r2SCAN meta-GGA predicts that tetragonal Fe$_{2}$CoPt$_{4}$Cu intermetallic (space group P4mm, #99) has a N(E$_{F}$) of 0.63 per eV per atom.
r²SCAN+rVV10 gives monoclinic Rb$_{6}$SeBr$_{2}$Cl$_{2}$ (space group C2/m, #12) a theoretical E$_{g}$ of 1.81 eV.
r2SCAN meta-GGA predicts that orthorhombic MgRhGa$_{2}$ intermetallic (space group Cmcm, #63) has a volume-specific absorption cross-section σ$_{abs}$/V of a small sphere in H₂O (400–700 nm) of 14 μm²/μm³ and a volume-specific absorption cross-section σ$_{abs}$/V of a small sphere in H₂O (700–1350 nm) of 5.9 μm²/μm³.
r2SCAN meta-GGA predicts that orthorhombic ScSn intermetallic (space group Pnma, #62) has a CIE 1976 lightness of 73, a CIELAB red-green coordinate a* of 2, a colour coordinate b* of 1 and a CIELAB chroma of 2.
r2SCAN meta-GGA gives orthorhombic WFe$_{3}$ intermetallic (space group Immm, #71) a tungsten electric field gradient (V$_{zz}$) of -6.31 ×10²¹ V/m² and a (V$_{xx}$ − V$_{yy}$)/V$_{zz}$ at the W site of 0.41.
optB86b-vdW predicts that tetragonal strontium iron arsenide (space group I4/mmm, #139) (remark: without LO-TO splitting) has a highest Γ-point phonon frequency of 293 cm-1. In experiments on SrFe2As2 (I4/mmm), the highest zone-centre phonon is 264 cm⁻¹ (tetragonal ThCr2Si2 type, 300 K, polarized Raman scattering).
r2SCAN meta-GGA gives Sc6Rh5Cu (space group Immm) a Sc 3d PDOS at E$_{F}$ (states/eV/Sc atom) of 0.42, a Rh 4d PDOS at E$_{F}$ (states/eV/Rh atom) of 0.31 and a Cu 3d PDOS at E$_{F}$ (states/eV/Cu atom) of 0.17.
r2SCAN meta-GGA predicts that tetragonal Pt$_{3}$Ge (platinum germanide) (space group I4/mcm, #140) has a real part of the relative permittivity at 633 nm of 6.5 and an ε″(633 nm) of 32.
r2SCAN meta-GGA gives tetragonal LaRu$_{2}$P$_{2}$ (lanthanum ruthenium phosphide) (space group I4/mmm, #139) a mean net atomic charge of La from Bader analysis of 1.59 e, a mean net atomic charge of Ru from Bader analysis of -0.21 e and a mean net atomic charge of P from Bader analysis of -0.59 e.
r²SCAN+rVV10 gives FrGdHgSe3 (space group Cmcm) a francium electric field gradient (V$_{zz}$) of 14.0 ×10²¹ V/m², a (V$_{xx}$ − V$_{yy}$)/V$_{zz}$ at the Fr site of 0.09, a gadolinium electric field gradient (V$_{zz}$) of 6.99 ×10²¹ V/m², a (V$_{xx}$ − V$_{yy}$)/V$_{zz}$ at the Gd site of 0.19, a magnitude of the Gd quadrupole coupling constant of 215 MHz and a highest pure quadrupole resonance frequency of gadolinium of 108 MHz.
r²SCAN+rVV10 with HSE06 band edges predicts that the Ti(10$\bar{1}$0)/CdAs$_{2}$(110) interface (remark: this method failed a lab check: a barrier's change between two metals on one substrate) has an n-SBH of 0.25 eV and a p-SBH of 0.66 eV.
r²SCAN+U gives Sr2NiPtO6 (space group C2/m) a logarithmic volume derivative of the magnetic moment of 0.01.
PET-OMat, harmonic, on a structure that the potential relaxed and DFT didn't predicts that triclinic NaLiCuOF$_{2}$ (space group P$\bar{1}$, #2) has a minimum optical mode frequency at Γ from a machine-learning force field (MLFF, imaginary modes negative) of 8 cm-1, an ω$_{max}$(Γ) (MLIP, no LO-TO splitting) of 555 cm-1, a minimum phonon frequency over cell-doubling q-points with a machine-learned interatomic potential (negative values denote imaginary frequencies) of -31 cm-1, a MLIP minimum phonon frequency ω$_{min}$ (negative if imaginary, otherwise 0) of -32 cm-1 and a highest phonon frequency from a machine-learned interatomic potential of 606 cm-1.
r²SCAN+rVV10 gives the (100) surface plane of tetragonal LiBaAgSiTe$_{4}$ (space group I$\bar{4}$, #82) a surface IP of 5.29 eV.
r2SCAN meta-GGA gives Co4Sn6Te3S3 (space group P-1) (no spin) a theoretical E$_{g}$ of 0.74 eV.
MACE-MPA-0 (machine-learned potential) predicts that triclinic Ta$_{3}$WB$_{4}$ (tantalum tungsten boride) (space group P$\bar{1}$, #2) has a mean atomic volume of 11.1 Å3/atom.